Zn<sub>2</sub>(TeO<sub>3</sub>)F<sub>2</sub> (Pnma)
functional: r2SCAN
electron effective mass along the a axis: 0.97 m_0
electron effective mass along [010]: 2.5 m_0
electron mass parallel to the c-axis: 3.7 m_0

GdOF (R-3m)
functional: r2SCAN
E<sub>hull</sub>: 0.0 meV atom⁻¹
E<sub>coh</sub> per atom: 6.69 eV/atom
mass per unit volume: 7.70 g/cm^3
lab value: GdOF (phase not stated): density 7.67 g/cm³

beta-Si3N4 (P63/m), interstitial H next to interstitial H
functional: HSE06
metastable (2+/+) double donor level above the valence band: 3.84 eV
metastable (2+/+) double donor level below the conduction band: 1.94 eV
metastable (-/2-) double acceptor level above the valence band: 4.18 eV
metastable (-/2-) double acceptor level below the conduction band: 1.59 eV

CsSrUBr<sub>6</sub> (P-31c)
functional: r2SCAN+U
in-plane electron effective mass m*<sub>ab</sub>: 11 m_0

TiRhIr (P6<sub>3</sub>/mmc), 193Ir Mössbauer parameters
functional: r2SCAN
Ir Mössbauer isomer shift with respect to iridium metal: 0.61 mm/s

Cs2ZnGe3S8 (P21/c), on the r2SCAN+rVV10 structure
functional: r2SCANh
remark: it relaxed far from the starting structure
calculated bandgap: 3.10 eV
lab value: Cs2ZnGe3S8 (phase not stated): band gap 3.32 eV

In2GaAl2P5 (I-4m2)
functional: evGW@r2SCAN
calculated minimum direct energy gap: 2.390 eV

TiN(100)/MgSe(100)
functional: r2SCAN+rVV10
remark: this method failed a lab check: work of separation
work of separation per unit area: 0.583 J/m2

CdO (R3m), Bi<sub>Cd</sub> (site 2 of 3), on 1 of 21 sublattice sites
functional: r2SCAN
length of lattice vector a: 3.635 Å
c-axis lattice parameter: 25.96 Å
mean dopant–neighbour distance over the 4 closest atoms: 2.230 Å
relative variation of the volume per atom: 1.262 %

Mn<sub>6</sub>Co<sub>5</sub>Ru (Immm)
functional: r2SCAN
C<sub>44</sub>: 133 GPa
C<sub>55</sub>: 71.3 GPa
C<sub>66</sub>: 134 GPa

Sc<sub>2</sub>AuCu (Fm-3m)
functional: PBEsol
density of electronic states g(E) within roughly 0.2 eV on either side of the Fermi level: 0.705 states/eV per atom
⟨v<sub>F</sub>⟩: 4.102 10⁵ m/s
isotropically averaged Drude plasma energy: 4.369 eV
directionally averaged resistivity–mean free path product: 12.30 10⁻¹⁶ Ω m²

K2Au3 (Immm)
functional: r2SCAN
average volume per atom: 27.0 A^3/atom
lab value: volume 27.04 Å³/atom (diffraction)

NdTiTe3 (Pnma)
functional: r2SCAN+rVV10
average volume per atom: 27.5 A^3/atom

Nb<sub>2</sub>S<sub>9</sub> (P-1), H<sub>i</sub>
functional: r2SCAN+rVV10 with HSE06 band edges
zero-phonon energy for electron capture at a centre of charge 0: 1.34 eV
lattice relaxation energy for electron capture by the 0 charge state: 0.19 eV
average phonon energy ⟨ħω⟩ for electron trapping at a defect of charge 0: 34 meV
lower bound to the Huang-Rhys S factor for electron capture at a centre in charge state 0: 5.7
classical NMP barrier (e⁻ capture, initial charge state 0): 1.70 eV
luminescence band maximum for radiative capture of an electron by the defect with charge 0: 1.14 eV

BaGa<sub>4</sub>O<sub>7</sub> (Pmn2<sub>1</sub>)
functional: r2SCAN
rms vibrational amplitude of barium along a single axis at T = 298 K: 0.126 Å
rms vibrational amplitude of gallium along a single axis at T = 298 K: 0.086 Å
rms vibrational amplitude of oxygen along a single axis at T = 298 K: 0.110 Å

PtNi<sub>2</sub>Al (I-4m2)
functional: PBEsol
net magnetic moment μ: 0.07 μB per atom

Ba<sub>2</sub>Ir<sub>3</sub>CuSb<sub>4</sub> (P-4m2)
functional: r2SCAN
400–700 nm absorption cross section per volume of a sphere in water in the small-particle limit: 25 μm²/μm³
700–1350 nm absorption cross section per volume of a sphere in water in the small-particle limit: 7.9 μm²/μm³

ordered AlAs<sub>0.8</sub>Sb<sub>0.2</sub> (I-4)
functional: r2SCAN
Debye temperature Θ<sub>D</sub> from the average sound velocity: 379.5 K

KH<sub>2</sub>PO<sub>4</sub> (P2/c)
functional: r2SCAN shifted to the HSE06 gap
long-wavelength index of refraction: 1.49
high-frequency dielectric constant ε<sub>∞</sub>: 2.22
optical constant n at 589 nm: 1.50
long-wavelength Δn: 0.059
birefringence at 589 nm: 0.061
V<sub>d</sub>: 85
lab value: KH2PO4 (I-42d): refractive index 1.51 (at 546.1 nm), electronic permittivity 2.16 (single crystal, at 500 nm, along c, square of index near 500 nm, not long-wavelength limit), size of the birefringence 0.041 (single crystal, green light, optically negative)

a-Se-Ge-Te-P (30 at.% Ge, 18 at.% Te and 10 at.% P, balance Se)
functional: r2SCAN+rVV10
remark: a learned potential made the glass; its conductivities tend to be high
Cahill–Pohl κ<sub>min</sub> at 300 K: 0.31 W m⁻¹ K⁻¹
Cahill-Pohl minimum thermal conductivity at high temperature: 0.31 W m⁻¹ K⁻¹
longitudinal acoustic velocity: 2.55 km s⁻¹
transverse sound speed c<sub>T</sub>: 1.42 km s⁻¹

ZrFeB<sub>4</sub> (Cmmm)
functional: r2SCAN
per-atom electron population of the occupied Zr(4d) states: 2.9
occupied Zr 4d band center relative to the Fermi level: -4.28 eV
per-atom electron population of the occupied Fe(3d) states: 6.8
occupied Fe 3d band center relative to the Fermi level: -2.63 eV
per-atom electron population of the occupied B(2p) states: 2.6
occupied B 2p band center relative to the Fermi level: -5.47 eV

LaGa4Al2 (Immm)
functional: r2SCAN
E<sub>form</sub>: -0.38 eV/atom

SrCu<sub>9</sub>Si<sub>2</sub> (I4<sub>1</sub>/amd), (210) slab
functional: r2SCAN
r2SCAN E<sub>ads</sub>(H<sub>2</sub>, molecular): -0.10 eV

Tl<sub>3</sub>OBr (P6<sub>3</sub>/mmc)
functional: r2SCAN+rVV10
effective mass of electrons: 0.28 m_0